| Formula | Symmetry | System | Theory | Remark | Result | expt. |
|---|---|---|---|---|---|---|
| Ti6Ir5Ga | C2/m | - | DFT (r2SCAN) | - | net magnetic moment 0.00 μB/atom | - |
| C₁₄H₈S₆ | #14 | at 1 GPa | HSE06+D3(BJ) | doubtful: the cell isn't fully relaxed | volume 11.9 Å³/atom | C14H8S6 (P21/c) at ambient pressure: volume 13.42 Å³/atom (298 K, diffraction) |
| AcNiGa₂ | #65 | - | DFT (r2SCAN) | - | states at the Fermi level per eV per atom of its element (Ac 6d) 0.81; states at the Fermi level per eV per atom of its element (Ac 5f) 0.11; states at the Fermi level per eV per atom of its element (Ni 3d) 0.51; states at the Fermi level per eV per atom of its element (Ga 4s) 0.020; states at the Fermi level per eV per atom of its element (Ga 4p) 0.56 | - |
| triclinic K₂Mo₄O₁₃ | - | - | DFT (r2SCAN) | - | elastic constant (C45) -3.9 GPa; elastic constant (C46) -4.1 GPa; elastic constant (C56) 3.0 GPa | - |
| La₂Ag₃AuGa₄ | #115 | - | DFT (r2SCAN) | - | mean Bader charge (La) 1.59 e; mean Bader charge (Ag) -0.70 e; mean Bader charge (Au) -1.03 e; mean Bader charge (Ga) -0.01 e | - |
| Hf₆Nb₂Mn₁₁ | #166 | u: 5.7, double counting: fixed, bands: r2scan, kelvin: 600 | r2SCAN+DMFT at 600 K with U = 5.7 eV and a fixed double counting | - | magnetic ions' share of the states at the poorer edge of the gap by DMFT, taken as 0 if there is no gap or a wide band sets it 0.00 % | - |
| Mn₂CoAl | #216 | - | DFT (r2SCAN) | - | bulk modulus 105 GPa | - |
| DyZnPO | #166 | - | DFT (r2SCAN) | - | bulk over shear modulus 1.76; longitudinal sound speed 5.29 km/s; transverse sound speed 3.01 km/s; mean sound speed 3.35 km/s; Debye temperature 393 K; minimum lattice thermal conductivity 0.98 W/(m K) | - |
| LuTa₇O₁₉ | #188 | - | DFT (r2SCAN) | - | highest polar longitudinal frequency 991 cm-1 | - |
| CaY₃C₆ | #161 | spin-orbit: if heavy | isotropic Eliashberg theory in r2SCAN | - | superconducting temperature by isotropic Eliashberg theory 27.5 K | - |
| Ca2NI | P63/mmc | (10-10) surface, ending in I (out of Ca2I) over 2 Ca (out of Ca2I) and 2 N, from the bulk band edges | hybrid DFT (HSE06) | - | surface ionization energy 5.95 eV | - |
| Ni2SbTe6 | C2/m | no spin | r2SCAN+rVV10 | - | density 7.26 g/cm³; cohesive energy 3.22 eV/atom; states at Fermi level 0.381 per eV per atom | - |
| Rb2KInI2Br2 | P2/m | - | hybrid DFT (HSE06) | - | volume 44.3 Å³/atom | - |
| GdTiNbO₆ | #14 | - | DFT (r2SCAN) | - | largest atomic moment 6.87 μB; magnetisation 0.00 T; lead of parallel spins over the best other order -1 meV per magnetic atom | - |
| MoSi2-type OsAl₂ | - | - | B3LYP | - | calculated least direct gap 2.32 eV | - |
| ordered Ta₀.₅Nb₀.₅Au₄ | #65 | - | PET-OMAD-S (machine-learned potential) | - | lowest optical phonon at the zone centre (negative if imaginary) 52.06 cm⁻¹ | - |
| Y₂NiSn₆ | #65 | 119Sn Mössbauer spectrum | DFT (r2SCAN) | - | mean isomer shift against CaSnO3 or SnO2 2.07 mm/s | - |
| LaScIr | #129 | - | DFT (PBEsol) | - | lowest optical phonon at the zone centre (negative if imaginary) 38.56 cm⁻¹ | - |
| ThNi₂Ge₂ | #139 | - | DFT (r2SCAN) | - | wavelength (dip in reflectance) 410 nm; reflectance (dip in reflectance) 35 % | - |
| Rb2Li2SiO4 | P-1 | Si vacancy | hybrid DFT (HSE06) | further charges may be stable | transition level above valence band (+2/+1) 0.83 eV; transition level below conduction band (+2/+1) 4.90 eV; transition level above valence band (+1/0) 1.64 eV; transition level below conduction band (+1/0) 4.09 eV; transition level above valence band (0/-1) 2.74 eV; transition level below conduction band (0/-1) 2.99 eV | - |
| TiMo7 | R-3m | - | DFT (r2SCAN) | - | reflectance (450 nm) 58 %; reflectance (550 nm) 60 %; reflectance (633 nm) 62 %; reflectance (650 nm) 63 % | - |
| Y₃CuSe₆ | #2 | - | DFT (PBEsol) | - | density of states within about 0.2 eV of the Fermi level 0.228 states/eV per atom | - |
| C₁₂H₁₄Cl₂ | #14 | - | r2SCAN+rVV10 | - | electrons per atom (filled shells, C 2p) 3.1; electrons per atom (filled shells, H 1s) 0.7; band centre from the valence band top (filled shells, H 1s) -5.65 eV; electrons per atom (filled shells, Cl 3p) 5.1; band centre from the valence band top (filled shells, Cl 3p) -4.08 eV | - |
| Sr2Cu9Al | Cmmm | - | DFT (r2SCAN) | - | shear modulus 37 GPa; Young's modulus 97 GPa | - |